Formula	Symmetry	Method	Volume of the MLFF-optimized structure without DFT optimization [Å3/atom]	E_f (MLIP energy and geometry, not DFT-relaxed) [eV atom⁻¹]	MLIP energy above competing phases (MLIP-relaxed structure, no DFT relaxation) [meV/atom]	experiment
Rb2BiCu3F11	Cm	a learned potential, on a structure that the potential relaxed and DFT didn't	16.17	-2.226	56	-
GaTe	P21/c	a learned potential, on a structure that the potential relaxed and DFT didn't	30.99	-0.374	68	GaTe (C2/m): volume = 29.94 Å³/atom (diffraction), formation enthalpy = -78 kJ/mol (298 K, calorimetry)
W2FeB6	Cmcm, #63	a learned potential, on a structure that the potential relaxed and DFT didn't	8.94	-0.195	85	-
LiIr2SnGe2	P63/mmc	a learned potential, on a structure that the potential relaxed and DFT didn't	15.53	-0.375	14	-
selenium dioxide (SeO2)	P31, #144	a learned potential, on a structure that the potential relaxed and DFT didn't	15.05	-0.710	86	SeO2 (P42/mbc): volume = 14.65 Å³/atom (173 K, diffraction), formation enthalpy = -230 kJ/mol (298 K)
AuGe	Pnma	a learned potential, on a structure that the potential relaxed and DFT didn't	18.92	0.136	136	-
Ta2Re2N	R-3m, #166	a learned potential, on a structure that the potential relaxed and DFT didn't	13.84	-0.410	288	-